Computed values

rhombohedral Li3In2(PO4)3; DFT-r2SCAN (remark: without LO-TO splitting); ω_max(Γ) 1238 cm^-1
MgTi2Ir3 (P4/mmm); SevenNet-l3i5 (machine-learned potential) (remark: without LO-TO splitting); ω_max(Γ) 284 cm^-1
Ba3MgTa2O9 (P-3m1); DFT-r2SCAN (remark: without LO-TO splitting); ω_max(Γ) 811 cm^-1
L12 PtCu3, +2.4% (001) biaxial strain, out-of-plane dimension fixed; DFT-r2SCAN (remark: without LO-TO splitting); ω_max(Γ) 209 cm^-1
WFe5 (P-62m), in the WNi5 lattice; SevenNet-0 (machine-learned potential) (remark: without LO-TO splitting); ω_max(Γ) 259 cm^-1
ZnAs2 (Pna21), in the ZnP2 lattice; DFT-HSE06 (remark: without LO-TO splitting); ω_max(Γ) 349 cm^-1
AuSbF6 (Fm-3m); DFT-r2SCAN (remark: has imaginary modes; without LO-TO splitting); ω_max(Γ) 609 cm^-1
Nb2AlC MAX phase (P63/mmc); optB86b-vdW (remark: without LO-TO splitting); ω_max(Γ) 640 cm^-1
ScSeF (C2/m); vdW-DF (remark: without LO-TO splitting); ω_max(Γ) 352 cm^-1
ordered In0.5Ga0.25Al0.25Sb (P3m1); DFT-PBEsol (remark: without LO-TO splitting); ω_max(Γ) 308 cm^-1
Ca2AuBi (Fm-3m), (001) biaxial strain, ε = -2.25%; DFT (LDA) (remark: without LO-TO splitting); ω_max(Γ) 195 cm^-1
4H-ZnS, -2% uniaxial deformation along [11-20]; DFT-PBEsol (remark: without LO-TO splitting); ω_max(Γ) 340 cm^-1; vs measured: unstrained ZnS (F-43m): highest zone-centre phonon 278 cm⁻¹ (at 16 K, by Raman scattering)
VZrS3Se (Cm); rVV10 (remark: without LO-TO splitting); ω_max(Γ) 328 cm^-1
NiPdZn2As2 (P-4m2), -1.5% uniaxial deformation along [100]; PET-OMat-S (machine-learned potential) (remark: without LO-TO splitting); ω_max(Γ) 222 cm^-1
ordered PbS0.5Se0.5 (I41/amd); DFT-PBEsol (remark: without LO-TO splitting); ω_max(Γ) 178 cm^-1
Sr4Mn3O10 (Cmce); r²SCAN+U (remark: without LO-TO splitting); ω_max(Γ) 838 cm^-1